Calculations on 4H-tin(IV) sulfide (space group P6_3mc, hexagonal) (-3.6% uniaxial strain along [11-20], other dimensions held) with rev-vdW-DF2 yield a calculated energy gap of 0.87 eV. In the lab, unstrained SnS2 (4-layer polytype, P63mc) shows a band gap of 2.22 eV (optical absorption).

With HSE06, we obtain for a statistically disordered mixed crystal of MgGe0.5Si0.5As2 (space group I-42d, tetragonal) a calculated energy gap of 1.85 eV.

With optB86b-vdW, we obtain for ordered TiSb0.5P0.5 (space group P6_3/mmc, hexagonal) (on the lattice of Zr2SbP) a calculated energy gap of 0.00 eV.

Calculations on rubidium neodymium tetraphosphate (space group C2/c, monoclinic) with r2SCAN shifted to the HSE06 gap yield a n (E ∥ b, λ = 589 nm) of 1.60, a refractive index for 589 nm light polarised at an angle of 12° to the a-axis of 1.60 and a RI at 589 nm (33° from the c axis) of 1.63.

With r2SCAN, we obtain for BaCu10P4 (space group C2/m, monoclinic) a cell volume per atom of 14.2 Å³ per atom.

Calculations on LiZn2GaS4 (space group I-42m, tetragonal) with WC (remark: doubtful: it includes the strain energy of another functional's geometry) yield a formation energy per atom of -0.95 eV atom⁻¹.

Calculations on CrFe4Rh (space group F-43m, cubic) (+1.5% biaxial strain in the (001) plane) with PBEsol (remark: doubtful) yield a magnetization M of 0.93 Bohr magnetons per atom.

With r2SCAN+rVV10 shifted to the HSE06 gap, we obtain for CeSnAsN (space group R-3m, rhombohedral) a calculated optical absorption onset relative to Eg of 0.09 eV, a direct absorption onset at α = 10 μm⁻¹ of 1.12 eV, a coefficient of direct absorption for 589 nm light of 45 per μm and an ideal solar cell efficiency for a 0.5 μm thick absorber with direct absorption only of 19.6 %.